Simulation summary

Compound & Space group & Case & Method & Calculated widest gap near the Fermi level [eV] & Calculated gap between filled and empty levels [eV] & observed \\
\hline
GaIn7Se6S2 & Pm & neutral In vacancy (site 4 of 7), periodic cell with 32 atoms & HSE06+D3(BJ) & 1.388 & 0.000 & - \\
wurtzite CdTe & - & Be at the Cd position, 1/18 substitution & DD-PBE0 & 1.431 & 1.431 & CdTe (wurtzite, P63mc): band gap = 1.53 eV (nanostructure, micro-photoluminescence) \\
geikielite (TiMgO3) & - & - & DD-PBE0 & 5.842 & 5.842 & band gap = 3.7 eV (geikielite) \\
Cd8Se3Te5 & Cm & Hg substituting for Cd (site 5 of 5), 1 in 16 & DFT-HSE06 & 1.244 & 1.244 & - \\
HgCu2SiS4 & Pmn2_1 & Ru at the Si position, 1/4 substitution & r2SCAN+D3(BJ)-ATM & 0.560 & 0.560 & - \\
Al5GaP6 & P-4m2 & Zn at the Al position (site 3 of 3), 1/20 substitution & DFT-HSE06 & 1.998 & 0.000 & - \\
Zn6CdSe3Te4 & R3m & neutral Te on the Se site (site 1 of 3), periodic cell with 42 atoms & DFT-r2SCAN & 0.681 & 0.681 & - \\
SnSrLi2Se4 & I-42m & Na at the Li position, 1/8 substitution & DD-RSH-CAM & 3.286 & 3.286 & - \\